First-principles data

Q: What does PET-OMAD-S (machine-learned potential) give for dimagnesium plumbide (Mg2Pb) in Fm-3m?
A: The mean coefficient of linear thermal expansion at T = 300 K is 25.83 ppm/°C, the mode-averaged Grüneisen parameter at T = 300 K is 2.041, the Cp(300 K) is 74.85 J/(mol K) and the entropy at 298.15 K is 114.75 J/(mol K).
Measurements on it find a linear thermal expansion coefficient of 21.5 10⁻⁶/K (298 K), a heat capacity of 72.43 J/(mol K) (300 K) and a standard entropy of 119.3 J/(mol K) (298 K).

Q: What does PET-OMAD-S (machine-learned potential) give for Co2Si2Zr in Fmmm?
A: The mean coefficient of linear thermal expansion at T = 300 K is 8.085 ppm/°C, the mode-averaged Grüneisen parameter at T = 300 K is 1.646, the Cp(300 K) is 107.35 J/(mol K) and the entropy at 298.15 K is 112.30 J/(mol K).

Task: estimate the PET-OMAD-S (machine-learned potential) result for CsCl-type AuLu.
Answer: mean coefficient of linear thermal expansion at T = 300 K 14.98 ppm/°C, mode-averaged Grüneisen parameter at T = 300 K 2.239, Cp(300 K) 50.88 J/(mol K) and entropy at 298.15 K 109.20 J/(mol K)

Q: What does PBEsol give for Mg4PbSi in P4/mmm?
A: The mean coefficient of linear thermal expansion at T = 300 K is 16.45 ppm/°C, the mode-averaged Grüneisen parameter at T = 300 K is 1.447, the Cp(300 K) is 142.26 J/(mol K) and the entropy at 298.15 K is 191.88 J/(mol K).

Task: estimate the PBE result for antifluorite dilithium sulfide (Li2S).
Answer: mean coefficient of linear thermal expansion at T = 300 K 23.34 ppm/°C, mode-averaged Grüneisen parameter at T = 300 K 1.264, Cp(300 K) 64.77 J/(mol K) and entropy at 298.15 K 60.78 J/(mol K)
As measured, it has a standard entropy of 61 J/(mol K) (298 K).

Q: What does PBEsol give for B6Ta2V in R-3m?
A: The mean coefficient of linear thermal expansion at T = 300 K is 6.074 ppm/°C, the mode-averaged Grüneisen parameter at T = 300 K is 1.800, the Cp(300 K) is 147.69 J/(mol K) and the entropy at 298.15 K is 128.88 J/(mol K).

Q: What does PBEsol give for Ga2AsN in P-4m2?
A: The mean coefficient of linear thermal expansion at T = 300 K is 6.551 ppm/°C, the mode-averaged Grüneisen parameter at T = 300 K is 0.949, the Cp(300 K) is 86.80 J/(mol K) and the entropy at 298.15 K is 105.32 J/(mol K).

Task: estimate the PBEsol result for CsCl-type RbBr in Pm-3m.
Answer: mean coefficient of linear thermal expansion at T = 300 K 52.00 ppm/°C, mode-averaged Grüneisen parameter at T = 300 K 2.206, Cp(300 K) 54.52 J/(mol K) and entropy at 298.15 K 107.78 J/(mol K)
Experimentally, RbBr (Fm-3m) has a heat capacity of 12.68 cal/(mol K) (298 K) and a standard entropy of 108.3 J/(mol K) (298.2 K, heat capacity integration). Experimentally, RbBr (NaCl type, Fm-3m) has a linear thermal expansion coefficient of 38.9 10⁻⁶/K. Experimentally, RbBr (rock-salt, Fm-3m) has a Grüneisen parameter of 1.45 (single crystal, 270 K, from measured expansion, with interpolated compressibility).

Task: estimate the PET-OMAD-S (machine-learned potential) result for zinc-blende GaP in F-43m.
Answer: mean coefficient of linear thermal expansion at T = 300 K 4.700 ppm/°C, mode-averaged Grüneisen parameter at T = 300 K 0.611, Cp(300 K) 44.02 J/(mol K) and entropy at 298.15 K 54.34 J/(mol K)
In the lab, it shows a linear thermal expansion coefficient of 4.7 10⁻⁶/K (cubic, single crystal, 300 K), a Grüneisen parameter of 0.76 (high-temperature value, thermal expansion), a heat capacity of 43.2 J/(mol K) (300 K) and a standard entropy of 50.5 J/(mol K) (298.15 K, adiabatic calorimetry).

Task: estimate the PBEsol result for CdY in Pm-3m.
Answer: mean coefficient of linear thermal expansion at T = 300 K 12.32 ppm/°C, mode-averaged Grüneisen parameter at T = 300 K 1.428, Cp(300 K) 51.06 J/(mol K) and entropy at 298.15 K 91.20 J/(mol K)

Q: What does PBEsol give for ordered CdTe0.75S0.25 in P-43m?
A: The mean coefficient of linear thermal expansion at T = 300 K is 5.011 ppm/°C, the mode-averaged Grüneisen parameter at T = 300 K is 0.543, the Cp(300 K) is 48.32 J/(mol K) and the entropy at 298.15 K is 89.80 J/(mol K).

Task: estimate the LDA result for NaCl-type barium monotelluride (BaTe).
Answer: mean coefficient of linear thermal expansion at T = 300 K 13.39 ppm/°C, mode-averaged Grüneisen parameter at T = 300 K 1.419, Cp(300 K) 50.00 J/(mol K) and entropy at 298.15 K 98.14 J/(mol K)
In experiments on BaTe (Fm-3m), the standard entropy is 99.6 J/(mol K) (298 K).

Q: What does PBEsol give for potassium fluoride (KF) in Fm-3m (pressure: 5 GPa)?
A: The mean coefficient of linear thermal expansion at T = 300 K is 17.22 ppm/°C, the mode-averaged Grüneisen parameter at T = 300 K is 1.292, the Cp(300 K) is 47.00 J/(mol K) and the entropy at 298.15 K is 59.00 J/(mol K).
In experiments on KF (Fm-3m) at ambient pressure, the linear thermal expansion coefficient is 30 10⁻⁶/K, the heat capacity is 49 J/(mol K) (300 K) and the standard entropy is 66.57 J/(mol K) (298 K). In experiments on KF (NaCl structure, Fm-3m) at ambient pressure, the Grüneisen parameter is 1.52 (from thermal data).

Task: estimate the PET-OMAD-S (machine-learned potential) result for rock-salt CaSe in Fm-3m.
Answer: mean coefficient of linear thermal expansion at T = 300 K 15.21 ppm/°C, mode-averaged Grüneisen parameter at T = 300 K 1.411, Cp(300 K) 48.56 J/(mol K) and entropy at 298.15 K 70.80 J/(mol K)
Experiment gives CaSe (Fm-3m) a heat capacity of 11.5 cal/(mol K) (298.15 K) and a standard entropy of 67 J/(mol K) (single crystal, 298 K).

Q: What does PET-OMAD-S (machine-learned potential) give for AsBaMg2Sb in C2/m?
A: The mean coefficient of linear thermal expansion at T = 300 K is 14.78 ppm/°C, the mode-averaged Grüneisen parameter at T = 300 K is 1.338, the Cp(300 K) is 120.85 J/(mol K) and the entropy at 298.15 K is 187.45 J/(mol K).

Task: estimate the PBEsol result for MoTi in Pm-3m.
Answer: mean coefficient of linear thermal expansion at T = 300 K 8.828 ppm/°C, mode-averaged Grüneisen parameter at T = 300 K 1.842, Cp(300 K) 49.88 J/(mol K) and entropy at 298.15 K 68.48 J/(mol K)

Q: What does PBEsol give for Ir3Rh in Pm-3m?
A: The mean coefficient of linear thermal expansion at T = 300 K is 6.419 ppm/°C, the mode-averaged Grüneisen parameter at T = 300 K is 2.434, the Cp(300 K) is 99.20 J/(mol K) and the entropy at 298.15 K is 135.76 J/(mol K).
As measured, Ir0.75Rh0.25 (alloy, Fm-3m) has a linear thermal expansion coefficient of 7.63 10⁻⁶/K (295 to 403 K, push-rod dilatometry).

Task: estimate the PBEsol result for cubic SrF2 in Fm-3m.
Answer: mean coefficient of linear thermal expansion at T = 300 K 17.67 ppm/°C, mode-averaged Grüneisen parameter at T = 300 K 1.664, Cp(300 K) 69.75 J/(mol K) and entropy at 298.15 K 81.90 J/(mol K)
In the lab, it shows a linear thermal expansion coefficient of 18.4 10⁻⁶/K (293 K), a Grüneisen parameter of 1.65 (high-temperature value, thermal expansion), a heat capacity of 70 J/(mol K) (298 K) and a standard entropy of 82.1 J/(mol K) (298 K).

Q: What does PBEsol give for ordered In0.75Ga0.25Sb in P-43m?
A: The mean coefficient of linear thermal expansion at T = 300 K is 5.751 ppm/°C, the mode-averaged Grüneisen parameter at T = 300 K is 0.634, the Cp(300 K) is 48.36 J/(mol K) and the entropy at 298.15 K is 86.20 J/(mol K).

Q: What does PBEsol give for rock salt scandium(III) nitride (ScN) in Fm-3m?
A: The mean coefficient of linear thermal expansion at T = 300 K is 7.644 ppm/°C, the mode-averaged Grüneisen parameter at T = 300 K is 1.756, the Cp(300 K) is 38.04 J/(mol K) and the entropy at 298.15 K is 29.68 J/(mol K).
In the lab, it shows a linear thermal expansion coefficient of 8.4 10⁻⁶/K (face-centred cubic, 293 to 1343 K), a heat capacity of 37 J/(mol K) and a standard entropy of 7.1 cal/(mol K) (298 K).

Task: estimate the PBE result for AlInP2 in P-4m2.
Answer: mean coefficient of linear thermal expansion at T = 300 K 4.570 ppm/°C, mode-averaged Grüneisen parameter at T = 300 K 0.627, Cp(300 K) 87.48 J/(mol K) and entropy at 298.15 K 107.48 J/(mol K)

Task: estimate the PET-OMAD-S (machine-learned potential) result for bcc elemental sodium (Na) (remark: doubtful).
Answer: mean coefficient of linear thermal expansion at T = 300 K 61.62 ppm/°C, mode-averaged Grüneisen parameter at T = 300 K 1.316, Cp(300 K) 26.33 J/(mol K) and entropy at 298.15 K 49.56 J/(mol K)
In experiments on it, the linear thermal expansion coefficient is 72 10⁻⁶/K (295 K), the Grüneisen parameter is 1.25 (bcc), the heat capacity is 28.2 J/(mol K) (298.15 K, evaluated compilation) and the standard entropy is 51.21 J/(mol K) (298 K).

Q: What does PBEsol give for CaPbSe2 in P4/mmm?
A: The mean coefficient of linear thermal expansion at T = 300 K is 16.29 ppm/°C, the mode-averaged Grüneisen parameter at T = 300 K is 1.768, the Cp(300 K) is 99.56 J/(mol K) and the entropy at 298.15 K is 172.60 J/(mol K).

Q: What does PET-OMAD-S (machine-learned potential) give for Be3Se4Zn in P-43m?
A: The mean coefficient of linear thermal expansion at T = 300 K is 7.121 ppm/°C, the mode-averaged Grüneisen parameter at T = 300 K is 0.809, the Cp(300 K) is 168.08 J/(mol K) and the entropy at 298.15 K is 202.32 J/(mol K).

Q: What does PBEsol give for B2 RuZr in Pm-3m?
A: The mean coefficient of linear thermal expansion at T = 300 K is 6.414 ppm/°C, the mode-averaged Grüneisen parameter at T = 300 K is 1.644, the Cp(300 K) is 47.92 J/(mol K) and the entropy at 298.15 K is 63.34 J/(mol K).

Task: estimate the LDA result for rock-salt AgCl in Fm-3m (at 4 GPa).
Answer: mean coefficient of linear thermal expansion at T = 300 K 14.50 ppm/°C, mode-averaged Grüneisen parameter at T = 300 K 1.795, Cp(300 K) 49.20 J/(mol K) and entropy at 298.15 K 86.16 J/(mol K)
In the lab, AgCl (Fm-3m) at ambient pressure shows a linear thermal expansion coefficient of 30 10⁻⁶/K (293 to 333 K) and a Grüneisen parameter of 2.12 (derived from expansion, compressibility and heat capacity). In the lab, AgCl (chlorargyrite, Fm-3m) at ambient pressure shows a standard entropy of 96.2 J/(mol K) (298.15 K). In the lab, AgCl (face centered cubic, Fm-3m) at ambient pressure shows a heat capacity of 50.8 J/(mol K).

Q: What does PET-OMAD-S (machine-learned potential) give for β-nickel monoaluminide (NiAl) (pressure: 7.5 GPa)?
A: The mean coefficient of linear thermal expansion at T = 300 K is 11.63 ppm/°C, the mode-averaged Grüneisen parameter at T = 300 K is 2.046, the Cp(300 K) is 44.82 J/(mol K) and the entropy at 298.15 K is 48.90 J/(mol K).
In experiments on NiAl (B2 (CsCl type), Pm-3m) at ambient pressure, the linear thermal expansion coefficient is 15.1 10⁻⁶/K. In experiments on NiAl (CsCl type, Pm-3m) at ambient pressure, the standard entropy is 12.93 cal/(mol K) (298 K). In experiments on NiAl (Pm-3m) at ambient pressure, the heat capacity is 45.9 J/(mol K) (300 K).

Task: estimate the PBE result for rock salt potassium bromide (KBr).
Answer: mean coefficient of linear thermal expansion at T = 300 K 43.51 ppm/°C, mode-averaged Grüneisen parameter at T = 300 K 1.637, Cp(300 K) 52.32 J/(mol K) and entropy at 298.15 K 99.36 J/(mol K)
Experimentally, it has a linear thermal expansion coefficient of 38.7 10⁻⁶/K (300 K), a Grüneisen parameter of 1.49 (283 K), a heat capacity of 52.3 J/(mol K) (298 K) and a standard entropy of 97 J/(mol K) (298 K).

Q: What does PBEsol give for zinc blende boron monophosphide (BP) in F-43m?
A: The mean coefficient of linear thermal expansion at T = 300 K is 2.889 ppm/°C, the mode-averaged Grüneisen parameter at T = 300 K is 0.697, the Cp(300 K) is 29.38 J/(mol K) and the entropy at 298.15 K is 19.810 J/(mol K).
Experimentally, BP (F-43m) has a linear thermal expansion coefficient of 3.65 10⁻⁶/K (zincblende), a heat capacity of 30.25 J/(mol K) (zincblende, 298.15 K) and a standard entropy of 26.8 J/(mol K) (zincblende, 298.15 K).

Task: estimate the PET-OMAD-S (machine-learned potential) result for scheelite-type CaMoO4 in I41/a.
Answer: mean coefficient of linear thermal expansion at T = 300 K 14.44 ppm/°C, mode-averaged Grüneisen parameter at T = 300 K 1.413, Cp(300 K) 116.28 J/(mol K) and entropy at 298.15 K 124.92 J/(mol K)
In experiments on it, the linear thermal expansion coefficient is 15.9 10⁻⁶/K (scheelite, polycrystal, 298 to 1123 K, dilatometry), the Grüneisen parameter is 0.884 (293 K, Hill average from single-crystal elastic constants), the heat capacity is 114.3 J/(mol K) (single crystal, 298 K) and the standard entropy is 122 J/(mol K) (298.15 K, low-temperature calorimetry).

Q: What does PET-OMAD-S (machine-learned potential) give for rock salt NaCl in Fm-3m (pressure: 2 GPa)?
A: The mean coefficient of linear thermal expansion at T = 300 K is 26.47 ppm/°C, the mode-averaged Grüneisen parameter at T = 300 K is 1.467, the Cp(300 K) is 49.00 J/(mol K) and the entropy at 298.15 K is 67.28 J/(mol K).
In the lab, NaCl (Fm-3m) at ambient pressure shows a heat capacity of 50.5 J/(mol K) (298 K) and a standard entropy of 72.13 J/(mol K) (298.15 K). In the lab, NaCl (halite, Fm-3m) at ambient pressure shows a linear thermal expansion coefficient of 39.6 10⁻⁶/K (298 K). In the lab, NaCl (rock-salt, Fm-3m) at ambient pressure shows a Grüneisen parameter of 1.64 (thermodynamic, from thermal expansion, compressibility and specific heat).

Task: estimate the PBEsol result for La4As3P in Pm-3m.
Answer: mean coefficient of linear thermal expansion at T = 300 K 9.615 ppm/°C, mode-averaged Grüneisen parameter at T = 300 K 1.484, Cp(300 K) 194.48 J/(mol K) and entropy at 298.15 K 299.52 J/(mol K)